DFT results

Compound  Space group  Case  experimental value  Functional  Remark  Result
C10H10Cl4MnN2  C2/c  -  -  r2SCAN+rVV10  -  phonon cutoff frequency 3275 1/cm; maximum ωLO(Γ) 3275 1/cm; first moment of the normalized phonon density of states 1032 1/cm; equivalent Debye temperature for the first phonon frequency moment 1979 K; width of the largest phonon bandgap 1504 1/cm; vibrational zero-point energy 191.9 meV per atom
NaErWMoO₈  I4̄  -  -  r²SCAN  4f levels left out  energy above the hull (EAH) 0.0 meV per atom; volumetric mass density 6.69 g/cm³; heat of formation with spin-orbit effects included -2.685 eV/atom
WZn₆  Fm3̄m  -  -  r²SCAN  -  first-neighbor distance r(W–Zn) 2.69 Å
SrSc₂S₃O  Cmc2₁  +0.75% biaxial strain parallel to (001)  -  DD-RSH-CAM  -  computed minimum direct energy gap 2.611 eV
Na₂SiSeO₆  R3  -  -  G0W0+BSE  -  lowest direct exciton binding energy 1.592 eV; first bright exciton energy EX 5.302 eV; refractive index at 589 nm including excitonic effects 1.800
Ca₂MgMoN₄  Pmn2₁  -  -  r²SCAN  -  formation energy per atom -1.10 eV/atom
Ba₂(NO₃)(OH)₃  P6̄2m  -  size of the birefringence 0.08 (at 589.6 nm, retardation in a polarizing microscope)  r²SCAN  -  optical permittivity ε_opt 2.75; ε_ionic 6.00; RI 1.66; birefringence magnitude 0.048; normal-incidence reflectivity from ε∞ 0.061; electronic polarizability αe 14.0 Å³ per formula unit
SrGd₂ThAs₄  P2/c  -  -  r²SCAN  the magnetic order is undecided  magnetic moment 0.00 μB/atom
Hf2TaRu5Si2  P4/mbm  -  -  r²SCAN  -  Si 3p orbital occupancy per atom 2.7; occupied Si 3p band center relative to the Fermi level -5.01 eV
Ba4MnSb3O12  Im-3m  at 600 K  -  r2SCAN+U  metallic, and in good metals electrons carry most of the heat; the lattice part leaves out scattering by electrons, so may be too high  lattice contribution to thermal conductivity in the isotopically pure limit 2.0 W/m·K; isochoric heat capacity per unit volume 2.77 MJ/(m³ K); cubic anharmonicity of the forces at classical thermal amplitudes as a percentage of the harmonic term 26
CaTlInBr₃Cl  Cm  -  -  optPBE-vdW  -  formation energy per atom -1.64 eV/atom
MnAu₂Ga  Fm3̄m  uniaxially strained by +2.4% along [110], zero transverse strain  -  r²SCAN  -  lowest ω_opt(Γ) (< 0 if imaginary) 64.33 1/cm
La4IrPTe2  P2/m  -  -  r2SCAN+rVV10  -  lightness in the CIE L*a*b* color space 67; a* -4; CIE b* -1; CIE 1976 a,b chroma 5
HfCuSiAs  P4/nmm  (001) surface, ending in As over Hf  -  r²SCAN  -  vacuum work function 5.21 eV
germanium monoxide  Pca2₁  N substitutional on O  -  r2SCAN+rVV10 with HSE06 band edges  further charges may be stable  acceptor ionization energy (−/0) 0.61 eV; (−/0) thermodynamic transition level below the conduction band edge 2.10 eV
IrRhP  Fm3̄m  configurationally random alloy  -  r²SCAN  -  average Ir–P bond length 2.39 Å; average Rh–P bond length 2.40 Å
CaRuGe₃  I4mm  -  -  r²SCAN  -  formation energy per atom -0.40 eV/atom
Pt substituting for Mo at the MoSi₂(001)/Si(110) interface  -  0.8·10¹⁴ at./cm²  -  r²SCAN  the contact is strongly strained; an idealized interface; this method failed its lab check  segregation energy E_seg from the MoSi₂ interior -1.04 eV
La8NiRuRh2  P2/m  -  -  r²SCAN  -  Fermi-level density of states 0.89 per eV per atom
tetragonal perovskite PTO  -  -  a = 3.897, c = 4.144 Å (tetragonal)  optB86b-vdW  -  lattice parameter a 3.896 Å; unit cell dimension c 4.208 Å
rock-salt thorium monoselenide  -  -  -  r2SCAN+rVV10  metallic, and in good metals electrons carry most of the heat  κe at 300 K (Wiedemann–Franz, PBEsol+SOC) 52 W/m·K; ratio of bulk to shear moduli (K/G) 3.57; longitudinal wave speed cL 3.91 km s⁻¹; shear wave velocity 1.77 km s⁻¹; average speed of sound 1.99 km s⁻¹; Debye temperature (ΘD) 200 K; minimum lattice thermal conductivity κ_min 0.47 W/m·K
YScO2Se  P21/m  -  -  r²SCAN  -  principal EFG component Vzz at the Se site 4.02 ×10²¹ V/m²; asymmetry parameter of the electric field gradient at Se 0.53
Li₂Cu₃Ni₃  Fmmm  -  -  r²SCAN  -  volumetric mass density 7.224 g/cm³; mean distance to the closest neighbouring atom 2.467 Å; lattice parameter a 6.917 Å; b-axis length 7.038 Å; unit cell dimension c 7.188 Å; mean nearest-neighbour (NN) distance of copper for a coordination number of 12 2.492 Å
Sc₂HfB₆  P6/mmm  -  -  r²SCAN  -  ρ(300 K) 9.5 μΩ cm